r²SCAN+U+rVV10 gives Na₂VBr₂Cl₂ (Cmmm) a mean-field ordering temperature of 24 K, an asymptotic Curie temperature of -28 K, a total magnon bandwidth W_mag of 3.9 meV and a speed of the fastest magnons of 2.2 km/s.

r²SCAN gives YScZn4 (F-43m) a principal EFG component Vzz at the Y site of 0.00 ×10²¹ V/m², a principal EFG component Vzz at the Sc site of 0.00 ×10²¹ V/m², a principal EFG component Vzz at the Zn site of 2.69 ×10²¹ V/m², an asymmetry parameter of the electric field gradient at Zn of 0.00, a Zn quadrupolar coupling constant CQ (absolute value) of 7.95 MHz and a maximum zinc nuclear quadrupole resonance (NQR) frequency of 2.38 MHz.

r²SCAN+rVV10 gives K₂AcBiS₄ (P2/m) a distance to the convex hull of 8 meV/atom, a crystal binding energy relative to isolated atoms of 4.13 eV atom⁻¹, a mass per unit volume of 4.64 g/cc and a formation energy E_f calculated with spin–orbit coupling (SOC) of -1.518 eV atom⁻¹.

r²SCAN gives Sr₂Ni₂Sn₂N (C2/m) a volume of 21.6 Å^3/atom.

r²SCAN-L predicts that Ni₁₀SnGe (C2/m) (remark: doubtful: it includes the strain energy of another functional's geometry) has an enthalpy of formation of -0.08 eV atom⁻¹.

r²SCAN gives SrPtGaAl₂ (I4mm) a shear modulus μ of 44.7 GPa, a modulus of elasticity of 114 GPa, a ν of 0.27, a mass per unit volume of 6.64 g/cc, a K of 81.4 GPa and a universal elastic anisotropy (AU) of 0.23.

r²SCAN shifted to the HSE06 gap gives K5BaH7 (Cmcm) a static index of refraction (electronic only) of 1.64, an electronic dielectric constant of 2.69, a refractive index at 589 nm of 1.69, a static electronic birefringence of 0.022, a Δn at 589 nm of 0.025 and a Vd of 18.

r²SCAN predicts that Pb2MgS2Se (P-3m1) has a volume of 24.5 Å^3/atom.

HSE gives the point defect Va_Si in hafnon (HfSiO₄) (remark: v_Si can rearrange into a lower defect) a metastable (−/2−) level relative to the valence band maximum of 3.51 eV, a metastable (−/2−) level's depth below the conduction band minimum of 3.73 eV, a metastable (2−/3−) level relative to the valence band maximum of 2.73 eV and a metastable (2−/3−) level's depth below the conduction band minimum of 4.51 eV.

r²SCAN predicts that CsBr₂F₇ (P2₁/c) has an electron occupation of the 5p subshell per cesium atom of 6.0, an occupied Cs 5p band center relative to the valence band maximum of -5.14 eV, an electron occupation of the 4p subshell per bromine atom of 3.3, an occupied Br 4p band center relative to the valence band maximum of -3.91 eV, an electron occupation of the 2p subshell per fluorine atom of 5.4 and an occupied F 2p band center relative to the valence band maximum of -3.09 eV.

r²SCAN+SOC gives the (101̄0) facet of MgYAl (P6̄2m) (6.3 Å film) an E_surf of 1.40 J/m².

r²SCAN gives LaMg3 (Fm-3m) an orbital-resolved DOS at EF for La 5d (eV⁻¹ per La atom) of 1.02 and an orbital-resolved DOS at EF for La 4f (eV⁻¹ per La atom) of 0.12.

a learned potential, harmonic, on a structure that the potential relaxed and DFT didn't predicts that TiTaSi (Fmmm) has a lowest zone-center optical phonon frequency (MLIP, imaginary shown as negative) of 122 cm^-1, a highest Γ-point phonon frequency without LO-TO splitting (machine-learning potential) of 445 cm^-1, a lowest phonon frequency at cell-doubling wavevectors from a machine-learning potential (negative if imaginary) of 68 cm^-1, a wavenumber of the largest imaginary mode from a machine-learned force field (written as negative, 0 if absent) of 0 cm^-1, a highest phonon frequency from a machine-learned interatomic potential of 449 cm^-1 and a first moment of the normalised phonon DOS from a machine-learned potential of 243 cm^-1.

r²SCAN predicts that Cu₂AlBS₄ (I4̄) has an rms vibrational amplitude of sulfur in the c direction at 298 K of 0.079 angstrom and a root-mean-square displacement of sulfur perpendicular to the c axis at 298 K of 0.077 angstrom.

AM05 gives GaAs (P4₂/mnm) a volume of 24.1 Å^3/atom. Measurements on GaAs (F-43m) find a volume of 22.59 Å³/atom (diffraction).

r²SCAN+SOC gives holes in the valence band of CaSn₄Te₅ (Immm) (remark: The undoped crystal's own electrons and holes change the coefficient by 10 μV/K or more up to 10¹⁸ per cm³ at 600 K and up to 10¹⁹ at 900 K, and the second set's often at heavier doping and lower temperature too. Those values hang on the gap, and on giving electrons and holes the same relaxation time. r2SCAN usually makes a gap too narrow. HSE06 gives these bands a gap of 0.40 eV) a Seebeck coefficient (1e+18 cm⁻³ doping, 900 K) of 83 μV K⁻¹, a Seebeck coefficient (1e+19 cm⁻³ doping, 900 K) of 239 μV K⁻¹, a Seebeck coefficient (1e+20 cm⁻³ doping, 900 K) of 200 μV K⁻¹ and a Seebeck coefficient (1e+21 cm⁻³ doping, 900 K) of 85 μV K⁻¹.